formula; symmetry; system; functional; V/N [Å3/atom]; experiment
PtSe2; #166; -; rVV10; 23.5; PtSe2 (P-3m1): volume 20.18 Å³/atom (diffraction)
SrHf7O15; #2; -; r2SCAN meta-GGA; 12.0; -
MnPd6In; #107; -; r2SCAN meta-GGA; 15.4; -
Ba2Sn0.722Zr0.278O4; #139; chemically disordered alloy; r2SCAN meta-GGA; 16.6; -
W3Mo; #139; -; DFT (PBEsol); 15.6; -
Tl2NbSCl5; #107; -; r2SCAN meta-GGA; 27.2; -
BaGaAlTe4; #125; -; r²SCAN+rVV10; 34.8; -
PbSiP2; I-42d; -; DFT (PBEsol); 21.7; -
TiSnSe4; #12; biaxially strained by +2.4% in the (100) plane; HSE06+D3(BJ); 23.3; -
KNb2S4; #44; -; r2SCAN meta-GGA; 22.8; -
LaAu2Si2; #139; -; r2SCAN meta-GGA; 20.1; volume 19.15 Å³/atom (diffraction)
Y3Sb2Bi; #164; -; PET-OMat-S (machine-learned potential); 30.5; -
TeO3; #167; biaxially strained by +1.2% in the (0001) plane; PET-OMat-S (machine-learned potential); 12.4; unstrained TeO3 (R-3c): volume 11.35 Å³/atom (diffraction)
Sr2CoGe; R3m; -2% uniaxial strain along [0001]; DFT (PBEsol); 29.5; -
NaPdH2F8; #2; -; r²SCAN+rVV10; 11.7; -
Y3CuAs2O2; #62; -; r²SCAN+rVV10; 18.2; -